First-principles data

- BaCaZnP2 [Cmc21, #36], substitutional Fe impurity at the Zn site: r2SCAN+rVV10 with HSE06 band edges trap level Et − Ev (0/+1) 0.51 eV, trap depth Ec − Et (0/+1) 0.69 eV, trap level Et − Ev (-1/0) 1.12 eV, trap depth Ec − Et (-1/0) 0.07 eV
- InTe [R3m, #160], at 300 K: r2SCAN+rVV10 lattice thermal conductivity (κl) along [100] 7.3 W/(m·K), κ_lat (b axis) 7.3 W/(m·K), c-axis lattice thermal conductivity 1.3 W/(m·K); vs expt.: InTe (I4/mcm): thermal conductivity = 0.5 W/(m K) (300 K, lattice part, approximate), thermal conductivity = 1.2 W/(m K) (single crystal, along c, 300 K, less the electrons' part, PPMS thermal transport option)
- C12H8Eu2N4O14 [C2/c, #15]: r2SCAN+rVV10 distance to the convex hull 109 meV per atom, atomization energy per atom 5.44 eV/atom, calculated density 2.74 g cm⁻³
- Sc5Sb4Te [I4/m]: r2SCAN+rVV10 wavenumber shift per unit pressure of the highest-lying mode 6.0 cm-1/GPa, mode gamma of the highest-energy phonon 1.95, lowest Grüneisen parameter among modes from 50 cm-1 upward -0.2, K 72 GPa
- Sr2Ag3Al [Cm, #8], on the lattice of Sr2Zn3Al: DFT-PBEsol calculated band gap Eg 0.0 eV
- Ba2PdH4 [Pnma], electrons: r2SCAN with spin–orbit coupling absolute Seebeck coefficient S(T = 300 K) at doping level N = 1e+18 cm⁻³ -623 μV K⁻¹, absolute Seebeck coefficient S(T = 300 K) at doping level N = 1e+19 cm⁻³ -427 μV K⁻¹, absolute Seebeck coefficient S(T = 300 K) at doping level N = 1e+20 cm⁻³ -240 μV K⁻¹, absolute Seebeck coefficient S(T = 300 K) at doping level N = 1e+21 cm⁻³ -88 μV K⁻¹
- RbMg4P2As [P4/mmm, #123], +3.6% uniaxial strain along [100], other dimensions held: DFT (LDA) frequency of the lowest Γ-point optical mode (negative values denote imaginary frequencies) 23.62 1/cm
- gamma-MoC [P-6m2, #187]: DFT-PBEsol second-order elastic constant C33 905.3 GPa, second-order elastic constant C44 276.1 GPa, isotropic Poisson ratio (VRH) 0.215, polycrystalline P-wave velocity 9.058 km/s, transverse elastic wave velocity in the polycrystal 5.456 km/s, Debye temperature ΘD from the average sound velocity 829.5 K; vs expt.: MoC (hexagonal): Poisson's ratio = 0.204; MoC (phase not stated): Debye temperature = 620 K
- In3GaO [Pm-3m, #221]: TM ΔHf -0.2 eV/atom
- quadruple perovskite CeCu3Fe4O12: r2SCAN+U N_5d(EF) of Ce in states/(eV·Ce atom) 0.038, N_4f(EF) of Ce in states/(eV·Ce atom) 0.57, N_3d(EF) of Cu in states/(eV·Cu atom) 0.61, N_3d(EF) of Fe in states/(eV·Fe atom) 0.12, N_2p(EF) of O in states/(eV·O atom) 0.24
- CrAu3 [Pm-3m, #221]: AM05 ΔHf 0.1 eV/atom
- YAgZrS4 [Imma, #74]: DFT (r2SCAN) electron Fröhlich parameter αe 1.10, electron-polaron binding energy Eb 39 meV, electron polaron effective mass 0.48 m_e, Fröhlich coupling constant α for holes 1.31, polaron binding energy Ep (holes) 47 meV, hole polaron effective mass 0.67 m_e
- Ba2AlNbO6 [Fm-3m, #225]: MACE-MPA-0 (machine-learned potential) (remark: without LO-TO splitting) highest optical phonon frequency at Γ 731 1/cm
- Sr3WO6 [P21/c]: DFT (r2SCAN) C44 57.3 GPa, C55 49.1 GPa, C66 61.9 GPa, C15 2.6 GPa, C25 -16.4 GPa, C35 18.6 GPa
- Li2AgAsS4 [I-42m, #121]: DFT-PBEsol frequency of the lowest Γ-point optical mode (negative values denote imaginary frequencies) 48.79 1/cm, relative permittivity εr (electronic contribution, averaged over directions) 6.513, static refractive index n(0) averaged over directions 2.552, Δn (ne − no) -0.217
- CaMg8Ga4 [I4/mmm, #139]: DFT (r2SCAN) real part of the dielectric function at 633 nm -21, imaginary part of the relative permittivity at 633 nm 22
- K(H2S)(SH) [Cmc21, #36]: r2SCAN+rVV10 shifted to the HSE06 gap n∞ 1.83, electronic contribution to the dielectric constant 3.34, refractive index n (λ = 589 nm) 1.88, long-wavelength birefringence 0.103, birefringence at a wavelength of 589 nm 0.119, νd 24
- clinopyroxene ZnSiO3 [C2/c, #15], substitutional Cl impurity at the O site, site 8f at 0.12 0.26 0.13: r2SCAN with HSE06 band edges trap level Et − Ev (0/+1) 4.80 eV, trap depth Ec − Et (0/+1) 0.74 eV
- rock-salt ScAs [Fm-3m]: DFT (r2SCAN) Bader partial charge averaged over Sc sites 1.68 e, Bader partial charge averaged over As sites -1.68 e
- La2TbAg [P4/mmm, #123]: DFT-PBEsol average DOS within approximately ±0.2 eV of the Fermi level 2.683 states/eV per atom, avg. Fermi velocity vF 1.325 10⁵ m/s, spin polarization near the Fermi level -53.01 %, max. atomic spin moment ms 6.098 Bohr magnetons, ΔE (vs. I4/mmm phase) 21.70 meV per atom
- P213 ZrOS(100) on F-43m GaAs(100), fit 2: r2SCAN+rVV10 with HSE06 band edges VBM of the film relative to the substrate -2.03 eV, CBM of the film relative to the substrate 0.145 eV
- Ba4TaP4 [P42/nmc, #137]: r2SCAN+rVV10 net magnetic moment μ 0.1 μB/atom
- La4O3N [Pm-3m, #221]: DFT (r2SCAN) ε2 at 3 eV excluding the intraband (Drude) term 1.6, ε2 at 5 eV excluding the intraband (Drude) term 2.3
- BaMnFeF7 [P21/c]: r2SCAN+U ΔHf -3.2 eV/atom